DFT results

lead iodide (PbI2) [Fm-3m, #225]
functional: r²SCAN+rVV10, harmonic
lowest optical phonon at Γ (negative if imaginary) by r2SCAN: 36 cm⁻¹
highest phonon at Γ without the LO shift by r2SCAN: 91 cm⁻¹
lowest phonon among the waves that double the cell (negative if imaginary) by r2SCAN: -32 cm⁻¹
most imaginary phonon (negative, or 0 if there is none) by r2SCAN: -32 cm⁻¹
top of the phonon spectrum by r2SCAN: 104 cm⁻¹
experiment: PbI2 (layered hexagonal, P-3m1): highest zone-centre phonon = 94.1 cm⁻¹ (film, 300 K, Raman)

CaC2-I [I4/mmm]
functional: PBE
calculated band gap: 1.28 eV

Ti2Zn2GaAl3 [Cmmm, #65]
functional: r²SCAN
volume: 15.0 Å³ per atom

NaCaZr2F11 [C2/m, #12]
functional: r²SCAN
calculated band gap: 7.02 eV